Computed values

Calculations on beryllium silicate (Be$_2$SiO$_4$) [Pnnm] with HSE06 yield a calculated min. direct gap of 7.84 eV. Experiment gives Be2SiO4 (R-3) a band gap of 8.5 eV (single crystal, 300 K, estimate from VUV reflection and luminescence excitation spectra).
With HSE06+D3, we obtain for antimony selenoiodide (SbSeI) [Pnma] a calculated min. direct gap of 2.03 eV, a density of 6.15 g cm⁻³ and a decomposition energy (negative if stable) of -48 meV per atom. Experimentally, it has a density of 5.88 g/cm³ (298 K, X-ray).
With HSEsol, we obtain for ordered Cs$_2$SbBr$_{1.5}$Cl$_{4.5}$ [Cmm2] a calculated min. direct gap of 1.00 eV and a density of 3.76 g cm⁻³.
Calculations on matlockite-type calcium hydride chloride with HSE06 yield a calculated min. direct gap of 5.03 eV, a density of 2.51 g cm⁻³ and a decomposition energy (negative if stable) of -16 meV per atom. Experimentally, CaHCl (P4/nmm) has a density of 2.45 g/cm³ (PbClF type, 298 K).